First-principles data

LaY2Se4 [Cmcm]
functional: r2SCAN+rVV10
energy above the ground-state hull: 1 meV atom⁻¹
cohesive energy: 5.63 eV atom⁻¹
Fermi-level density of states: 0.29 per eV per atom
unrenormalised electronic heat capacity coefficient: 4.76 mJ/(mol K²)
density: 5.59 g cm⁻³

orthorhombic Ga2 S3 [Cmc21, orthorhombic]
functional: r2SCAN+rVV10
Cv(50 K): 27.0 J/(mol K)
Cv(100 K): 62.0 J/(mol K)
Cv(200 K): 98.5 J/(mol K)
Cv(298 K): 111.5 J/(mol K)
Cv(600 K): 121.0 J/(mol K)
Cv(1000 K): 123.5 J/(mol K)
experimental value: Ga2 S3 (monoclinic ordered metal-deficient zinc blende, Cc): heat capacity = 112.6 J/(mol K) (powder, 298 K, Tian-Calvet and relaxation calorimetry)

amorphous In61Si20Mg19 oxide
functional: r2SCAN+rVV10
remark: a learned potential made the glass
vibrational contribution to the entropy at 300 K: 2.37 k_B per atom
zero-point energy per atom: 72.2 meV atom⁻¹

monoclinic La8 Mg2 Y1 [C2/m, monoclinic]
functional: r²SCAN
energy above the ground-state hull: 51 meV atom⁻¹
cohesive energy: 3.55 eV atom⁻¹
Fermi-level density of states: 1.13 per eV per atom
unrenormalised electronic heat capacity coefficient: 29.3 mJ/(mol K²)
density: 5.27 g cm⁻³

monoclinic Cs3 Pu2 Se6 Zr1 [C2/m, monoclinic]
functional: r2SCAN+rVV10
energy above the ground-state hull: 28 meV atom⁻¹
cohesive energy: 4.40 eV atom⁻¹
Fermi-level density of states: 0.51 per eV per atom
unrenormalised electronic heat capacity coefficient: 14.5 mJ/(mol K²)
density: 6.29 g cm⁻³
energy of formation including the spin-orbit interaction: -1.718 eV atom⁻¹

rhombohedral Al2 Co3 Ta3 [R32, rhombohedral]
functional: PBEsol+DMFT
Sommerfeld coefficient: 18.008 mJ/(mol K²)

tetragonal Mn2 N1 Ni1 Zn1 [P4/mmm, tetragonal]
functional: r²SCAN
energy above the ground-state hull: 90 meV atom⁻¹
cohesive energy: 3.80 eV atom⁻¹
Fermi-level density of states: 0.45 per eV per atom
unrenormalised electronic heat capacity coefficient: 5.25 mJ/(mol K²)
density: 7.10 g cm⁻³

monoclinic Ce6 Hg1 Ru2 [C2/m, monoclinic]
functional: r²SCAN
energy above the ground-state hull: 0.0 meV atom⁻¹
cohesive energy: 4.46 eV atom⁻¹
Fermi-level density of states: 1.58 per eV per atom
unrenormalised electronic heat capacity coefficient: 33.48 mJ/(mol K²)
density: 9.25 g cm⁻³
energy of formation including the spin-orbit interaction: -0.372 eV atom⁻¹

tetragonal Ni9 Sc2 Ti1 [P4/mmm, tetragonal]
functional: r²SCAN
energy above the ground-state hull: 24 meV atom⁻¹
cohesive energy: 4.95 eV atom⁻¹
Fermi-level density of states: 0.68 per eV per atom
unrenormalised electronic heat capacity coefficient: 19.3 mJ/(mol K²)
density: 7.66 g cm⁻³

triclinic K1 O8 Pr1 S2 [P-1, triclinic]
functional: r²SCAN
Cv(50 K): 43 J/(mol K)
Cv(100 K): 101 J/(mol K)
Cv(200 K): 161 J/(mol K)
Cv(298 K): 199 J/(mol K)
Cv(600 K): 258 J/(mol K)
Cv(1000 K): 282 J/(mol K)

tetragonal Ge3 Mn1 Rh4 Y2 [P-4m2, tetragonal]
functional: r²SCAN
energy above the ground-state hull: 29 meV atom⁻¹
cohesive energy: 5.37 eV atom⁻¹
Fermi-level density of states: 0.47 per eV per atom
unrenormalised electronic heat capacity coefficient: 11.1 mJ/(mol K²)
density: 8.18 g cm⁻³

Mn4Si7 [P-4c2]
functional: r²SCAN
Cv(50 K): 20 J/(mol K)
Cv(100 K): 79 J/(mol K)
Cv(200 K): 179 J/(mol K)
Cv(298 K): 223 J/(mol K)
Cv(600 K): 260 J/(mol K)
Cv(1000 K): 270 J/(mol K)

monoclinic Ca2 Ir2 Sb1 [C2/c, monoclinic]
functional: r²SCAN
energy above the ground-state hull: 77 meV atom⁻¹
cohesive energy: 4.90 eV atom⁻¹
Fermi-level density of states: 0.41 per eV per atom
unrenormalised electronic heat capacity coefficient: 4.80 mJ/(mol K²)
density: 8.83 g cm⁻³
energy of formation including the spin-orbit interaction: -0.688 eV atom⁻¹

cubic Pt1 Ti3 [Pm-3n, cubic], pressure: 4.5 GPa
functional: PBEsol+DMFT
Sommerfeld coefficient: 14.888 mJ/(mol K²)

monoclinic Au1 La6 Se5 [C2/m, monoclinic]
functional: r2SCAN+rVV10
energy above the ground-state hull: 8 meV atom⁻¹
cohesive energy: 5.59 eV atom⁻¹
Fermi-level density of states: 0.53 per eV per atom
unrenormalised electronic heat capacity coefficient: 14.9 mJ/(mol K²)
density: 6.92 g cm⁻³
energy of formation including the spin-orbit interaction: -2.042 eV atom⁻¹

cubic Al1 La1 Y1 Zn1 [F-43m, cubic]
functional: r²SCAN
energy above the ground-state hull: 47 meV atom⁻¹
cohesive energy: 3.66 eV atom⁻¹
Fermi-level density of states: 0.68 per eV per atom
unrenormalised electronic heat capacity coefficient: 6.40 mJ/(mol K²)
density: 5.25 g cm⁻³

orthorhombic Ni1 Pd5 Zn6 [Cmmm, orthorhombic]
functional: r²SCAN
energy above the ground-state hull: 17 meV atom⁻¹
cohesive energy: 3.35 eV atom⁻¹
Fermi-level density of states: 0.22 per eV per atom
unrenormalised electronic heat capacity coefficient: 6.1 mJ/(mol K²)
density: 10.03 g cm⁻³

orthorhombic Be1 Ca1 N4 Pu2 [Cmcm, orthorhombic]
functional: r²SCAN
energy above the ground-state hull: 40 meV atom⁻¹
cohesive energy: 5.29 eV atom⁻¹
Fermi-level density of states: 0.14 per eV per atom
unrenormalised electronic heat capacity coefficient: 2.64 mJ/(mol K²)
density: 9.08 g cm⁻³
energy of formation including the spin-orbit interaction: -1.389 eV atom⁻¹

monoclinic Se10 V2 Zr3 [C2/m, monoclinic]
functional: PBEsol+DMFT
Sommerfeld coefficient: 84.24 mJ/(mol K²)

trigonal Co4 Mo3 Sn2 [P-3m1, trigonal], applied [1-100]–[0001] shear of +2.25%
functional: PBEsol+DMFT
Sommerfeld coefficient: 102.24 mJ/(mol K²)

tetragonal In1 La2 Pt2 [P4/mbm, tetragonal]
functional: r²SCAN
energy above the ground-state hull: 10 meV atom⁻¹
cohesive energy: 5.49 eV atom⁻¹
Fermi-level density of states: 0.64 per eV per atom
unrenormalised electronic heat capacity coefficient: 7.55 mJ/(mol K²)
density: 10.49 g cm⁻³
energy of formation including the spin-orbit interaction: -1.126 eV atom⁻¹

orthorhombic La1 Mn2 O8 Sr3 [Amm2, orthorhombic]
functional: r2SCAN+U
energy above the ground-state hull: 0.0 meV atom⁻¹
Fermi-level density of states: 0.05 per eV per atom
unrenormalised electronic heat capacity coefficient: 1.5 mJ/(mol K²)
density: 5.73 g cm⁻³

CuAgSb [I4/mmm]
functional: r²SCAN
energy above the ground-state hull: 74 meV atom⁻¹
cohesive energy: 3.03 eV atom⁻¹
Fermi-level density of states: 0.36 per eV per atom
unrenormalised electronic heat capacity coefficient: 2.58 mJ/(mol K²)
density: 8.60 g cm⁻³
energy of formation including the spin-orbit interaction: 0.076 eV atom⁻¹

CoRhPt6 [P4/mmm]
functional: r²SCAN
energy above the ground-state hull: 12 meV atom⁻¹
cohesive energy: 5.60 eV atom⁻¹
Fermi-level density of states: 1.02 per eV per atom
unrenormalised electronic heat capacity coefficient: 19.28 mJ/(mol K²)
density: 18.76 g cm⁻³
energy of formation including the spin-orbit interaction: -0.065 eV atom⁻¹

double perovskite Sm2NiMnO6
functional: r2SCAN+U
Cv(50 K): 27 J/(mol K)
Cv(100 K): 76 J/(mol K)
Cv(200 K): 154 J/(mol K)
Cv(298 K): 194 J/(mol K)
Cv(600 K): 233 J/(mol K)
Cv(1000 K): 243 J/(mol K)

Ta3BC2 [Cmcm]
functional: r2SCAN, quasi-harmonic to first order, at constant pressure, with the electrons' part, if any
Cp(300 K) from r2SCAN: 111.6 J/(mol K)

tetragonal Cu2 Fe1 Zn4 [I4/mmm, tetragonal]
functional: PBEsol+DMFT
Sommerfeld coefficient: 40.068 mJ/(mol K²)

orthorhombic Al1 Ir1 Ni1 Y2 [Imm2, orthorhombic], (100)-oriented surface, 4.1 Å thick layer
functional: PBEsol+DMFT
Sommerfeld coefficient: 8.245 mJ/(mol K²)

rhombohedral Cr5 O14 Sr5 [R-3m, rhombohedral]
functional: r2SCAN+U
energy above the ground-state hull: 19 meV atom⁻¹
Fermi-level density of states: 0.39 per eV per atom
unrenormalised electronic heat capacity coefficient: 22.1 mJ/(mol K²)
density: 5.07 g cm⁻³

CoRuAl2 [P4/mmm]
functional: r²SCAN
energy above the ground-state hull: 9 meV atom⁻¹
cohesive energy: 5.18 eV atom⁻¹
Fermi-level density of states: 0.40 per eV per atom
unrenormalised electronic heat capacity coefficient: 3.76 mJ/(mol K²)
density: 7.13 g cm⁻³

Ni13In9 with Pb on 2 of 9 In sites
functional: r²SCAN
volume change vs. the unreacted elements: -15.1 %
heat of formation (ΔH_form): -0.0605 eV/atom
energy above competing phases: 0.081 eV/atom

monoclinic Br6 In2 Tl3 [C2/m, monoclinic]
functional: r2SCAN+rVV10
energy above the ground-state hull: 51 meV atom⁻¹
cohesive energy: 2.80 eV atom⁻¹
Fermi-level density of states: 0.10 per eV per atom
unrenormalised electronic heat capacity coefficient: 2.5 mJ/(mol K²)
density: 6.15 g cm⁻³
energy of formation including the spin-orbit interaction: -0.816 eV atom⁻¹